- tetragonal ScMgPt2 [P4/mmm]: DFT-r2SCAN ρ 11.48 g/cc, decomposition energy (negative if stable) -17 meV atom⁻¹, cohesion energy 5.41 eV per atom, total density of states (TDOS) at EF 0.32 per eV per atom
- rhombohedral MnMo2O7 [R-3]: PET-OMat MLIP-predicted thermal pressure coefficient αK_T at 300 K 0.37 MPa/K
- tetragonal LiNi4O5 [I4/m]: DFT-r2SCAN ρ 6.13 g/cc, decomposition energy (negative if stable) 29 meV atom⁻¹, cohesion energy 4.74 eV per atom, total density of states (TDOS) at EF 0.29 per eV per atom
- tetragonal IrZnGa2 [P42/mnm]: DFT-r2SCAN V/N 17.5 Å3/atom
- TlBiF4 [P4/mmm]: the Bethe-Salpeter equation (on r²SCAN's bands) lowest singlet exciton binding energy from the Bethe–Salpeter equation 0.852 eV, energy of the first bright exciton relative to the lowest singlet exciton 0.000 meV, first bright exciton's total oscillator strength 4.36 per nm³, first bright exciton's oscillator strength in its most strongly absorbed polarisation 6.5 per nm³, energy of the lowest singlet exciton relative to the lowest triplet 680.8 meV
- trigonal K5Na(IO3)6 [P3]: DFT-r2SCAN hole self-trapping energy 0.15 eV, hole polaron level above the VBM 1.65 eV
- HfO2: monoclinic HfO2 with 1 Ti added, and 1 Hf and 1 O removed, structure ac15f7: PBEsol energy referenced to the starting point -0.48 eV
- cubic Ta6IrSi [Pm-3]: DFT-r2SCAN net spin moment 0.00 μ_B/atom
- monoclinic Li2P2S6 [C2/m]: DFT (LDA) inverse absorption coefficient α⁻¹ at 30.4 nm from time-dependent density functional theory 342.1 nm, inverse absorption coefficient α⁻¹ at 58.4 nm from time-dependent density functional theory 19.7 nm, TD-DFT reflectivity R at λ = 30.4 nm 0.20 %, TD-DFT reflectivity R at λ = 58.4 nm 8.3 %, ratio of the absorption depth at 30.4 nm to that at 58.4 nm 17.3
- hexagonal Mo2SiP [P-6m2]: DFT-r2SCAN θD from elastic constants 575.3 K
- hexagonal Cs2Mg2(SO4)3(11-21) [P63]: DFT-r2SCAN (remark: perhaps lowered by a distortion) specific surface energy 0.56 J/m^2
- CdSnS2 [P-4m2]: DFT-r2SCAN (remark: doubtful) electron effective mass 0.37 mₑ
- Al: AM05 single-crystal elastic constant C44 43.98 GPa, direction-averaged Drude plasma frequency 12.49 eV, (ρλ)_avg over directions 4.987 10⁻¹⁶ Ω m², Poisson's ratio (Voigt–Reuss–Hill average) 0.307, longitudinal acoustic velocity (polycrystalline average) 7.007 km s⁻¹, speed of sound (shear waves, polycrystal) 3.696 km s⁻¹ [experiment: C44 = 28.4 GPa (fcc, single crystal, 298 K), plasma energy = 15.3 eV (Drude fit to optical data), product of resistivity and mean free path = 7.6 10⁻¹⁶ Ω m² (single crystal, by Fuchs' model, residual resistivity against thickness), Poisson's ratio = 0.345 (isotropic), longitudinal speed of sound = 6320 m/s (acoustic wave velocities), transverse speed of sound = 3040 m/s (298 K, rolled)]
- trigonal K2Ca2Si2O7 [P-31m]: DFT-r2SCAN formation energy -2.96 eV per atom
- CsCl-type ZrOs: DFT-PBEsol (remark: doubtful) average electron speed at the Fermi level 9.351 10⁵ m/s
- monoclinic Ca3B2C4N4 [C2/m]: r²SCAN+rVV10 ρ 2.19 g/cc, decomposition energy (negative if stable) 514 meV atom⁻¹, cohesion energy 5.78 eV per atom
- cubic KH [Pm-3m]: HSE06+D3 calculated energy band gap 3.32 eV
- BaMgBiSb [P4/nmm]: r²SCAN+rVV10 ρ 6.16 g/cc, decomposition energy (negative if stable) 7 meV atom⁻¹, cohesion energy 3.25 eV per atom, total density of states (TDOS) at EF 0.16 per eV per atom
- orthorhombic LaZn2(110) [Imma], 7.9 Å slab: DFT-PBEsol work function 3.15 eV
- trigonal CaAs2O6 [P-31m]: r²SCAN+rVV10 (remark: without LO-TO splitting) highest Γ-point phonon frequency 763 cm^-1
- ThBeGe [P63/mmc]: DFT-PBEsol e-ph-limited resistivity at 300 K, minimised over current direction 10.75 uOhm cm, resistivity anisotropy ρ_max/ρ_min 1.34, phonon-limited electrical resistivity at 77 K from the Ziman formula 1.54 uOhm cm, phonon-limited temperature coefficient of resistivity α (300 K) 0.39 % per K, τ_Drude(300 K) 44.7 fs, plasma frequency (PBEsol) 3.05 eV
- Na3VO2F4 [P1]: r²SCAN+rVV10 formation energy -2.90 eV per atom
- tetragonal Zr2Nb3Si4 [P41212]: DFT-r2SCAN ρ 6.34 g/cc, cohesion energy 6.41 eV per atom, total density of states (TDOS) at EF 0.388 per eV per atom
- calcite CaCO3 [R-3c]: DFT-PBEsol unit-cell parameter a 5.007 angstrom, lattice parameter c 16.86 angstrom, ρ 2.725 g/cc, ⟨dNN⟩ 1.506 angstrom, average distance from Ca to its 6 nearest neighbors 2.350 angstrom [experiment: a = 4.99, c = 17.064 Å (calcite I, 300 K, hexagonal setting, energy-dispersive powder XRD), density = 2.71 g/cm³ (trigonal (marble))]